When melt-quenched amorphous Al0.56B0.33Si0.11O1.56 is calculated with r²SCAN with HSE06's shift (remark: a learned potential made the glass), the computed Tauc band gap is 6.447 eV and the refractive index at a wavelength of 633 nm is 1.591.
We ran r²SCAN with HSE06 band edges on P_As in Al2AsP (P-4m2) (in the growth environment that most promotes this defect) and found that its ΔH_f (E_F = E_VBM + E_g/2) is -0.03 eV.
We ran DFT-r2SCAN on an eitelite Na2Mg(CO3)2(01-12) slab (terminated by O over Na, from the bulk band edges) and found that its surface electron affinity is 1.0 eV.
We ran mBEEF on CsCl (P63/mmc) and found that its volume per atom is 44 Å^3/atom. As measured, CsCl (Pm-3m) has a volume of 34.84 Å³/atom (diffraction).
We ran r²SCAN + spin-orbit coupling on hole transport in strontium aluminum tungsten oxide (Sr3Al2WO9) (P-3m1) and found that its thermopower at room temperature for a doping level of 1e+18 cm⁻³ is 594 μV/K, its thermopower at room temperature for a doping level of 1e+19 cm⁻³ is 398 μV/K, its thermopower at room temperature for a doping level of 1e+20 cm⁻³ is 221 μV/K and its thermopower at room temperature for a doping level of 1e+21 cm⁻³ is 123 μV/K.
We ran DFT-HSE06 on the (010) surface of BeZnS2 (Pmn21) (21.7 Å film) and found that its average nearest-neighbour interatomic distance is 2.148 angstrom, its film thickness t from the outermost nuclear positions is 20.12 angstrom and its minimum atomic pair distance r_min is 2.081 angstrom.
We ran DFT-r2SCAN on the Y-Sc-Cu compound YScCu2 (P4/mmm) and found that its V_zz(Y) is -4.09 ×10²¹ V/m², its Y-site field-gradient asymmetry parameter is 0.00, its V_zz(Sc) is 1.53 ×10²¹ V/m², its Sc-site field-gradient asymmetry parameter is 0.00, its modulus of the scandium nuclear quadrupole coupling e²Qq/h is 8.15 MHz and its frequency of the uppermost Sc NQR line is 1.75 MHz.
We ran r²SCAN+U on double perovskite Sr2CoUO6 (calculated at 300 K) and found that its lattice thermal conductivity along the a axis within a single 100 nm grain is 2.5 W/m·K, its single-grain lattice thermal conductivity κ_l (b axis, 100 nm grain) is 2.3 W/m·K and its κ_L ∥ c (within one 100 nm grain) is 2.5 W/m·K.
When barium palladium oxide (BaPdO3) (C2/m) is calculated with r²SCAN+SOC, the volume per atom is 15 Å^3/atom.
We ran PET-OMat-S (machine-learned potential) on Y2Pt3Si (R-3m) and found that its bulk modulus is 145 GPa.
When PdPtAuTe4 (Imma) is calculated with r²SCAN+rVV10, the mean net atomic charge of Pd from Bader analysis is -0.13 e, the mean net atomic charge of Pt from Bader analysis is -0.39 e, the mean net atomic charge of Au from Bader analysis is -0.33 e and the mean net atomic charge of Te from Bader analysis is 0.21 e.
When In3GaP3As (Pm) (at 2 GPa) is calculated with DFT-r2SCAN, the lowest optical phonon frequency at Γ (imaginary shown as negative) is 55.47 1/cm.
We ran PBE0 on Sr2Sc2CuAgTe6 (Amm2) and found that its computed band gap is 1.7 eV.
When lithium cerium zirconium selenide (Li4Ce3ZrSe8) (R-3m) is calculated with DFT-r2SCAN, the computed energy gap for the semiconducting spin direction is 2.04 eV.
When Au_Pt in V-Pt-In compound V6PtIn (Pm-3) (1-in-4 replacement) is calculated with DFT-r2SCAN, the lattice parameter a is 4.865 angstrom, the average of the 12 shortest interatomic distances from the doping site is 2.729 angstrom and the ΔV_atom/V_atom is 0.495 %.
When ReSi on Si(110), with segregated Sc is calculated with r²SCAN with HSE06 band edges (remark: this method failed its lab check), the E_c − E_F at the interface is 0.60 eV and the E_F − E_v at the interface is 0.51 eV.